First-principles data

With DFT-r2SCAN, we obtain for tetragonal MgSr2Si (P4/nmm) a mean atomic volume of 33 Å³/atom.
Calculations on hexagonal PbTe (P6_3/mmc) with r2SCAN with spin-orbit coupling yield an Eg (r2SCAN+SOC) of 0.00 eV and a topological bandgap Eg from r2SCAN of 0.00 eV.
With DFT-PBE, we obtain for cubic SnPtMgLi (F-43m) a bulk elastic modulus of 87 GPa.
With a hybrid's calculation of manganese's light (HSE06 ΔSCF on r2SCAN+U's structure, scaled to measurement), we obtain for hexagonal ZnBaSiO4 (P6_3) a photon energy of Mn(II) emission of 2.24 eV.
Calculations on spinel Mg2SiO4 (at a pressure of 7.5 GPa) with HSE06@PBE yield a computed min. direct gap of 7.385 eV. When Mg2SiO4 (forsterite, Pnma) at ambient pressure is measured, the band gap is 7.8 eV.
With r2SCAN+rVV10, we obtain for Na2ZnS2 (I-42d) a density of 2.93 g cm⁻³, an energy relative to competing phases of 22 meV/atom and a cohesive energy of the solid of 3.18 eV atom⁻¹.
With r2SCAN+rVV10, we obtain for K2O6BrCl (R3m) (remark: doubtful: it includes the strain energy of another functional's geometry) an E_f of -0.8 eV atom⁻¹.
With DFT-r2SCAN, we obtain for monoclinic WSrBa2O6 (P2_1/c) a density of 6.73 g cm⁻³, an energy relative to competing phases of -37 meV/atom and a cohesive energy of the solid of 6.08 eV atom⁻¹.
With DFT-r2SCAN, we obtain for orthorhombic InLiSe2 (Pna2_1) a density of 4.39 g cm⁻³, an energy relative to competing phases of -71 meV/atom and a cohesive energy of the solid of 3.31 eV atom⁻¹. Experimentally, it has a density of 4.47 g/cm³ (orthorhombic).
Calculations on monoclinic NiPtGeSi (P2_1/m) with DFT-PBEsol yield an E_f of -0.6 eV atom⁻¹.
Calculations on ZnAl3ZrN5 (P3m1) with DFT-r2SCAN yield a density of 4.48 g cm⁻³, an energy relative to competing phases of 162 meV/atom and a cohesive energy of the solid of 5.45 eV atom⁻¹.
With DFT-PBE, we obtain for Ba2SnS4 (Ama2) a density of 3.96 g cm⁻³, an energy relative to competing phases of -17 meV/atom and a cohesive energy of the solid of 4.19 eV atom⁻¹. When Ba2SnS4 (α, monoclinic, P21/c) is measured, the density is 4.24 g/cm³ (X-ray diffraction).